DFT results

According to r2SCAN, Cu2RuMg8 [Immm, #71] has a cell volume per atom of 18.0 A^3/atom.
According to HSE06, Sc2DyRb3O6 [P6_3/mcm, #193] has a cell volume per atom of 15.4 A^3/atom.
According to PBEsol, TiTaNi [Fmmm] has a cell volume per atom of 14.7 A^3/atom.
According to r2SCAN+rVV10, SiSeF8 [P-1] has a cell volume per atom of 14.8 A^3/atom.
At the r2SCAN level, SnPdLa [P6_3/mmc, #194] shows a cell volume per atom of 25.2 A^3/atom.
According to MACE-MPA-0 (machine-learned potential), TaTiO4 [I-4m2, #119] (+0.8% biaxial strain in the (001) plane) has a cell volume per atom of 12.6 A^3/atom.
At the r2SCAN+SOC level, AuCu3Ba4 [P-6m2, #187] shows a cell volume per atom of 37.1 A^3/atom.
According to PET-MAD-S 1.6 (machine-learned potential), In2Pd2AgNi [P3m1, #156] (-2% biaxial strain in the (11-20) plane) has a cell volume per atom of 15.9 A^3/atom.
According to PBEsol, Au5SiSb [P4/mmm, #123] has a cell volume per atom of 18.3 A^3/atom.
When ScOF (P21/c) is measured, the volume is 11.46 Å³/atom (diffraction). At the r2SCAN level, baddeleyite-type scandium oxyfluoride shows a cell volume per atom of 11.4 A^3/atom.
According to r2SCAN, Rh3Hf2 [I4/mmm, #139] has a cell volume per atom of 16.5 A^3/atom.
At the r2SCAN level, Zn5S4Te [P3m1, #156] (-2% uniaxial strain along [1-100]) shows a cell volume per atom of 21.1 A^3/atom.
At the OFR2 level, In2CS [I-42d] shows a cell volume per atom of 20.6 A^3/atom.
At the LDA level, K2AlGaTe4 [I-42m] shows a cell volume per atom of 29.8 A^3/atom.
According to r2SCAN, AgMg4As3O12 [I-42d, #122] has a cell volume per atom of 11.3 A^3/atom.
According to r2SCAN, Sn2ZnY6 [P-62m, #189] has a cell volume per atom of 28.4 A^3/atom.
At the r2SCAN level, Sc3As2Se [Immm] shows a cell volume per atom of 20.5 A^3/atom.
At the PBEsol level, TcMoThGe2 [I-4m2, #119] shows a cell volume per atom of 18.5 A^3/atom.
At the r2SCAN level, PrRh2Zn4 [I4/mmm] shows a cell volume per atom of 16.1 A^3/atom.
Experimentally, CuNd2BaO5 (P4/mbm) has a volume of 14.49 Å³/atom (diffraction). According to BLYP, brown phase CuNd2BaO5 has a cell volume per atom of 15.5 A^3/atom.
At the r2SCAN level, MgTiIrZn [F-43m] shows a cell volume per atom of 15.1 A^3/atom.
According to HSE06, CZGS (Cu2ZnGeS4) [Ama2, #40] (-1% biaxial strain in the (001) plane) has a cell volume per atom of 18.7 A^3/atom.
According to r2SCAN+rVV10, PdLa2S5 [Pbam, #55] has a cell volume per atom of 21.4 A^3/atom.
At the HSE06 level, Cd2OS [P3m1] (at 0.5 GPa) shows a cell volume per atom of 20.4 A^3/atom.
According to r2SCAN+rVV10, AlCaSr2O [P4/mmm, #123] has a cell volume per atom of 25.6 A^3/atom.
At the r2SCAN level, Hf2CoIrAs2 [Pm] shows a cell volume per atom of 17.5 A^3/atom.
At the PBEsol level, MgZrO3 [P4mm] shows a cell volume per atom of 13.9 A^3/atom.
At the r2SCAN+rVV10 level, PtSnMoTe6 [P3m1] shows a cell volume per atom of 27.9 A^3/atom.
At the SevenNet-l3i5 (machine-learned potential) level, NiIrScY [F-43m, #216] shows a cell volume per atom of 18.2 A^3/atom.
According to r2SCAN, Zn6Sc5La [Immm, #71] has a cell volume per atom of 19.8 A^3/atom.
In the lab, CoB (Pnma) shows a volume of 7.86 Å³/atom (diffraction). According to r2SCAN, CoB [Cmcm] has a cell volume per atom of 7.6 A^3/atom.
At the r2SCAN level, AuAgCa4O6 [C2/m, #12] (1 + 1 superlattice) shows a cell volume per atom of 13.7 A^3/atom.